WS2 [P-6m2] was studied in r2SCAN shifted to the HSE06 gap+SOC, where its refractive index at long wavelengths equals 3.13, its electronic permittivity equals 9.81, its refractive index at 589 nm equals 3.75, its birefringence at long wavelengths equals 0.745, its birefringence at 589 nm equals 1.422 and its onset of direct absorption at 1 per μm equals 2.03 eV. In the lab, WS2 (3R, R3m) shows an electronic permittivity of 6.8 (along c, 77 K, derived from reflectance at 0.83 um, liquid-nitrogen temperature). In the lab, WS2 (P63/mmc) shows a refractive index of 3.75 (at 1550 nm, in the basal plane, spectroscopic ellipsometry) and a size of the birefringence of 1.31 (roughly, optically negative, for light of 1,550 nm, by spectroscopic ellipsometry, on exfoliated multilayer flakes). Hf2S3Se [Pm, monoclinic] ((100) in-plane biaxial strain of -1.5%) was studied in rVV10, where its volume equals 23.0 Å³/atom. Cs3RbK2F6 [C2/m] was studied in DFT-r2SCAN, where its hole mass (along [10−1]) equals 3.0 m_e, its hole mass (along b) equals 21 m_e and its hole mass (along [101]) equals 22 m_e. Within DFT-r2SCAN, BaVS3 [Cc] is found to have a hole mass (at 12° from c) of 2.8 m_e, a hole mass (along b) of 5.4 m_e and a hole mass (at 12° from the normal to the bc plane) of 9.6 m_e. CsGa3 [I-4m2] was studied in DFT-r2SCAN, where its hole mass (in the ab plane) equals 0.17 m_e and its hole mass (along c) equals 0.80 m_e. CuSe3ThTl [Cmcm, orthorhombic] was studied in r2SCAN+SOC, where its r2SCAN gap with the coupling equals 1.88 eV. Within r2SCAN+rVV10 with HSE06 band edges, ScOBr on PtO2 (remark: this method failed a lab check: barrier for holes) is found to have a hole barrier from the lower sheet into the upper of -0.139 eV. Mobile electrons in Ag3S8Sc3Zr [R-3m, rhombohedral] was studied in r2SCAN+SOC (remark: The undoped crystal's own electrons and holes change the coefficient by 10 μV/K or more up to 10¹⁸ per cm³ at 900 K, and the second set's often at heavier doping and lower temperature too. Those values hang on the gap, and on giving electrons and holes the same relaxation time. r2SCAN usually makes a gap too narrow. HSE06 gives these bands a gap of 2.13 eV), where its Seebeck coefficient at 900 K (doping 1e+18 per cm³) equals -780 μV/K, its Seebeck coefficient at 900 K (doping 1e+19 per cm³) equals -592 μV/K, its Seebeck coefficient at 900 K (doping 1e+20 per cm³) equals -395 μV/K and its Seebeck coefficient at 900 K (doping 1e+21 per cm³) equals -204 μV/K.